Calculated properties

At the HSE06 hybrid DFT level, Rb2PuCl6 [P63mc] shows a calculated band gap of 2.78 eV.
According to r2SCAN+rVV10, hexagonal MoSe2(0001)/rhombohedral Ga2O3(0001) has a work of separation of 0.459 J/m², a d_min (film–substrate) of 2.88 Å and an interface dipole of -0.769 eV.
According to r2SCAN meta-GGA, orthorhombic Bi2SnO5 [#62] has an average net Bader charge per Bi atom of 1.94 e, an average net Bader charge per Sn atom of 2.58 e and an average net Bader charge per O atom of -1.29 e.
At the DFT (PBEsol) level, AlGeSb [R-3m] (remark: metallic, and in good metals electrons carry most of the heat; the lattice part leaves out scattering by electrons, so may be too high) shows a wavenumber of the lowest-lying optical phonon at the Brillouin zone centre (negative if imaginary) of 39.73 cm⁻¹, a lattice thermal conductivity at 300 K, averaged over x, y and z of 17.54 W m-1 K-1, a phonon thermal conductivity perpendicular to the c-axis at 300 K of 19.25 W m-1 K-1, a c-axis κ_lat at 300 K of 14.11 W m-1 K-1 and an average κL at 300 K (isotopically pure) of 18.16 W m-1 K-1.
At the r2SCAN+rVV10 level, rhombohedral Y3In3ZrTe8 [#166] (temperature: 300 K) shows a median heat-carrier MFP of 13 nm, a median speed of heat-carrying phonons of 1.5 km/s and a median relaxation time τ of the heat carriers of 7.6 ps.
According to r2SCAN meta-GGA, Ca2Pt6SnB [R-3m] has a minimum Pt–B interatomic distance of 2.08 Å, a minimum Pt–Sn interatomic distance of 2.64 Å and a minimum Ca–Pt interatomic distance of 3.05 Å.
Measurements on C18H16MnN5O4 (P-1) find a volume of 9.96 Å³/atom (296 K, diffraction). According to r2SCAN+rVV10, triclinic C18H16MnN5O4 [#2] has a volume of 9.3 Å^3/atom.
At the r2SCAN+rVV10 level, γ-CuBr [F-43m] shows a maximum acousto-optical figure of merit n⁶p²/(ρv³) for longitudinal sound waves of 17.22 10⁻¹⁵ s³/kg, a maximum n⁷p²/(ρv) for Brillouin scattering of 514.7 10⁻⁹ m² s/kg, a mean refractive index change per unit pressure of 5.89 10⁻³ per GPa and a max. stress optical coefficient (SOC) of 68.8 per TPa.